Ce1 Cl1 H1 I1 (space group P63mc) / r2SCAN+rVV10 shifted to the HSE06 gap / long-wavelength index of refraction 1.93 / high-frequency dielectric constant 3.72 / real part of the complex refractive index at 589 nm 1.96 / optical birefringence (λ → ∞) 0.060 / Δn(589 nm) 0.066 / Vd 41
NaTlThCl6 (space group P-31c) / r2SCAN shifted to the HSE06 gap + SOC / long-wavelength index of refraction 1.73 / high-frequency dielectric constant 2.98 / real part of the complex refractive index at 589 nm 1.76 / optical birefringence (λ → ∞) 0.008 / Δn(589 nm) 0.008 / Vd 34
Ag2CuFeO4 (space group P2/m) / r2SCAN+U shifted to the HSE06 gap / long-wavelength index of refraction 3.02 / high-frequency dielectric constant 9.12 / real part of the complex refractive index at 589 nm 3.36 / optical birefringence (λ → ∞) 0.247 / Δn(589 nm) 0.353 / lowest photon energy with direct absorption coefficient α_dir ≥ 1 μm⁻¹ 1.42 eV
RbBa2NpS5 (rubidium barium neptunium sulfide) (space group Immm) / r2SCAN+rVV10 shifted to the HSE06 gap / long-wavelength index of refraction 2.33 / high-frequency dielectric constant 5.44 / real part of the complex refractive index at 589 nm 2.60 / optical birefringence (λ → ∞) 0.128 / Δn(589 nm) 0.510 / lowest photon energy with direct absorption coefficient α_dir ≥ 1 μm⁻¹ 1.68 eV
LiNiPO4 (space group Pnma) / r2SCAN+U shifted to the HSE06 gap / long-wavelength index of refraction 1.71 / high-frequency dielectric constant 2.93 / real part of the complex refractive index at 589 nm 1.73 / optical birefringence (λ → ∞) 0.022 / Δn(589 nm) 0.022 / Vd 60 [observed: refractive index 1.698 (single crystal, at 632.8 nm, least principal value, Brewster angle)]
C5H2F2N2O3 (space group P21/c) / r2SCAN+rVV10 shifted to the HSE06 gap / long-wavelength index of refraction 1.89 / high-frequency dielectric constant 3.59 / real part of the complex refractive index at 589 nm 2.03 / optical birefringence (λ → ∞) 0.331 / Δn(589 nm) 0.455 / Vd 7.0
K2NaCuF6 (potassium sodium copper fluoride) (space group Fm-3m) / r2SCAN shifted to the HSE06 gap / long-wavelength index of refraction 1.50 / high-frequency dielectric constant 2.26 / real part of the complex refractive index at 589 nm 1.53 / Vd 30 / lowest photon energy with direct absorption coefficient α_dir ≥ 1 μm⁻¹ 4.27 eV / calculated absorption onset relative to the band gap 0.10 eV
Ge1 Na1 O5 W1 (space group C2/c) / r2SCAN+U shifted to the HSE06 gap / long-wavelength index of refraction 2.14 / high-frequency dielectric constant 4.58 / real part of the complex refractive index at 589 nm 1.97 / optical birefringence (λ → ∞) 0.401 / Δn(589 nm) 0.654 / lowest photon energy with direct absorption coefficient α_dir ≥ 1 μm⁻¹ 1.44 eV
H1 La1 O1 (space group P4/nmm) / r2SCAN shifted to the HSE06 gap / long-wavelength index of refraction 2.05 / high-frequency dielectric constant 4.22 / real part of the complex refractive index at 589 nm 2.11 / optical birefringence (λ → ∞) 0.014 / Δn(589 nm) 0.019 / Vd 24
U2CmO6 (space group Cc) / r2SCAN+U shifted to the HSE06 gap / long-wavelength index of refraction 2.34 / high-frequency dielectric constant 5.47 / real part of the complex refractive index at 589 nm 2.55 / optical birefringence (λ → ∞) 0.122 / Δn(589 nm) 0.342 / lowest photon energy with direct absorption coefficient α_dir ≥ 1 μm⁻¹ 1.73 eV
Cr1 O8 Se2 Tl1 (space group P-3) / r2SCAN shifted to the HSE06 gap / long-wavelength index of refraction 1.82 / high-frequency dielectric constant 3.32 / real part of the complex refractive index at 589 nm 1.85 / optical birefringence (λ → ∞) 0.006 / Δn(589 nm) 0.008 / Vd 40
Rb3Y3PaSe8 (rubidium yttrium protactinium selenide) (space group R-3m) / r2SCAN+rVV10 shifted to the HSE06 gap / long-wavelength index of refraction 2.15 / high-frequency dielectric constant 4.63 / real part of the complex refractive index at 589 nm 2.26 / optical birefringence (λ → ∞) 0.127 / Δn(589 nm) 0.167 / lowest photon energy with direct absorption coefficient α_dir ≥ 1 μm⁻¹ 2.28 eV
Er1 Na1 O6 Si2 (space group C2/c) / r2SCAN shifted to the HSE06 gap / long-wavelength index of refraction 1.64 / high-frequency dielectric constant 2.69 / real part of the complex refractive index at 589 nm 1.65 / optical birefringence (λ → ∞) 0.017 / Δn(589 nm) 0.018 / Vd 70
C17H13NO3 (space group P-1) / r2SCAN+rVV10 shifted to the HSE06 gap / long-wavelength index of refraction 2.00 / high-frequency dielectric constant 3.98 / real part of the complex refractive index at 589 nm 2.37 / optical birefringence (λ → ∞) 0.893 / Δn(589 nm) 1.645 / lowest photon energy with direct absorption coefficient α_dir ≥ 1 μm⁻¹ 2.51 eV
Ca1 H2 La1 P1 (space group Cmcm) / r2SCAN shifted to the HSE06 gap / long-wavelength index of refraction 2.93 / high-frequency dielectric constant 8.58 / real part of the complex refractive index at 589 nm 3.55 / optical birefringence (λ → ∞) 0.088 / Δn(589 nm) 0.302 / lowest photon energy with direct absorption coefficient α_dir ≥ 1 μm⁻¹ 1.44 eV
KMgTiBr6 (potassium magnesium titanium bromide) (space group Cc) / r2SCAN+U+rVV10 shifted to the HSE06 gap / long-wavelength index of refraction 1.82 / high-frequency dielectric constant 3.31 / real part of the complex refractive index at 589 nm 1.87 / optical birefringence (λ → ∞) 0.022 / Δn(589 nm) 0.027 / lowest photon energy with direct absorption coefficient α_dir ≥ 1 μm⁻¹ 3.77 eV
Cs2Bi2ZnSe5 (cesium bismuth zinc selenide) (space group Pnma) / r2SCAN+rVV10 shifted to the HSE06 gap / long-wavelength index of refraction 2.77 / high-frequency dielectric constant 7.70 / real part of the complex refractive index at 589 nm 3.26 / optical birefringence (λ → ∞) 0.271 / Δn(589 nm) 0.752 / lowest photon energy with direct absorption coefficient α_dir ≥ 1 μm⁻¹ 2.15 eV
K2Hg(SeO3)2 (space group R-3m) / r2SCAN shifted to the HSE06 gap / long-wavelength index of refraction 1.83 / high-frequency dielectric constant 3.34 / real part of the complex refractive index at 589 nm 1.86 / optical birefringence (λ → ∞) 0.134 / Δn(589 nm) 0.146 / Vd 31
NaTl2WF6 (space group C2/m) / r2SCAN+U shifted to the HSE06 gap / long-wavelength index of refraction 1.82 / high-frequency dielectric constant 3.30 / real part of the complex refractive index at 589 nm 1.87 / optical birefringence (λ → ∞) 0.001 / Δn(589 nm) 0.002 / lowest photon energy with direct absorption coefficient α_dir ≥ 1 μm⁻¹ 4.55 eV
CsLiPr2S4 (space group Cmcm) / r2SCAN+rVV10 shifted to the HSE06 gap / long-wavelength index of refraction 2.25 / high-frequency dielectric constant 5.07 / real part of the complex refractive index at 589 nm 2.38 / optical birefringence (λ → ∞) 0.049 / Δn(589 nm) 0.067 / lowest photon energy with direct absorption coefficient α_dir ≥ 1 μm⁻¹ 3.08 eV
Hf1 K1 N1 O1 (space group Pca21) / r2SCAN shifted to the HSE06 gap / long-wavelength index of refraction 1.92 / high-frequency dielectric constant 3.68 / real part of the complex refractive index at 589 nm 1.96 / optical birefringence (λ → ∞) 0.036 / Δn(589 nm) 0.048 / Vd 28
KCuF4 (space group P21/c) / r2SCAN shifted to the HSE06 gap / long-wavelength index of refraction 1.74 / high-frequency dielectric constant 3.02 / real part of the complex refractive index at 589 nm 1.85 / optical birefringence (λ → ∞) 0.192 / Δn(589 nm) 0.313 / Vd 7.8
CsCo4Cl8 (cesium cobalt chloride) (space group P3) / r2SCAN+U+rVV10 shifted to the HSE06 gap / long-wavelength index of refraction 2.44 / high-frequency dielectric constant 5.94 / real part of the complex refractive index at 589 nm 1.78 / optical birefringence (λ → ∞) 1.425 / Δn(589 nm) 0.508 / lowest photon energy with direct absorption coefficient α_dir ≥ 1 μm⁻¹ 0.61 eV
CeTh2N4 (cerium thorium nitride) (space group Pbam) / r2SCAN shifted to the HSE06 gap / long-wavelength index of refraction 2.86 / high-frequency dielectric constant 8.17 / real part of the complex refractive index at 589 nm 3.13 / optical birefringence (λ → ∞) 0.086 / Δn(589 nm) 0.121 / lowest photon energy with direct absorption coefficient α_dir ≥ 1 μm⁻¹ 2.54 eV
RbCdPuS3 (rubidium cadmium plutonium sulfide) (space group P21/m) / r2SCAN+rVV10 shifted to the HSE06 gap / long-wavelength index of refraction 2.15 / high-frequency dielectric constant 4.62 / real part of the complex refractive index at 589 nm 2.30 / optical birefringence (λ → ∞) 0.210 / Δn(589 nm) 0.335 / lowest photon energy with direct absorption coefficient α_dir ≥ 1 μm⁻¹ 2.28 eV
Br2 O11 Te4 Zr2 (space group P-1) / r2SCAN+rVV10 shifted to the HSE06 gap / long-wavelength index of refraction 2.13 / high-frequency dielectric constant 4.54 / real part of the complex refractive index at 589 nm 2.22 / optical birefringence (λ → ∞) 0.214 / Δn(589 nm) 0.256 / Vd 18
Ni2CoBr6 (space group C2/m) / r2SCAN+U+rVV10 shifted to the HSE06 gap / long-wavelength index of refraction 2.07 / high-frequency dielectric constant 4.28 / real part of the complex refractive index at 589 nm 2.14 / optical birefringence (λ → ∞) 0.071 / Δn(589 nm) 0.082 / Vd 19
Rb2BaSnO4 (rubidium barium tin oxide) (space group I-4) / r2SCAN shifted to the HSE06 gap / long-wavelength index of refraction 1.71 / high-frequency dielectric constant 2.92 / real part of the complex refractive index at 589 nm 1.74 / optical birefringence (λ → ∞) 0.032 / Δn(589 nm) 0.032 / Vd 30
Na2PbCeSe4 (sodium lead cerium selenide) (space group P2/m) / r2SCAN+rVV10 shifted to the HSE06 gap / long-wavelength index of refraction 2.75 / high-frequency dielectric constant 7.55 / real part of the complex refractive index at 589 nm 3.05 / optical birefringence (λ → ∞) 0.378 / Δn(589 nm) 0.434 / lowest photon energy with direct absorption coefficient α_dir ≥ 1 μm⁻¹ 1.39 eV
MgTi2O4 (space group P1) / r2SCAN+U shifted to the HSE06 gap / long-wavelength index of refraction 2.15 / high-frequency dielectric constant 4.64 / real part of the complex refractive index at 589 nm 2.44 / optical birefringence (λ → ∞) 0.158 / Δn(589 nm) 0.344 / lowest photon energy with direct absorption coefficient α_dir ≥ 1 μm⁻¹ 2.29 eV
K5In3F14 (potassium indium fluoride) (space group P4/mnc) / r2SCAN shifted to the HSE06 gap / long-wavelength index of refraction 1.42 / high-frequency dielectric constant 2.02 / real part of the complex refractive index at 589 nm 1.43 / optical birefringence (λ → ∞) 0.002 / Δn(589 nm) 0.003 / Vd 86
Be2 Ge1 O7 Pm2 (space group P-421m) / r2SCAN shifted to the HSE06 gap / long-wavelength index of refraction 1.85 / high-frequency dielectric constant 3.42 / real part of the complex refractive index at 589 nm 1.87 / optical birefringence (λ → ∞) 0.032 / Δn(589 nm) 0.034 / Vd 54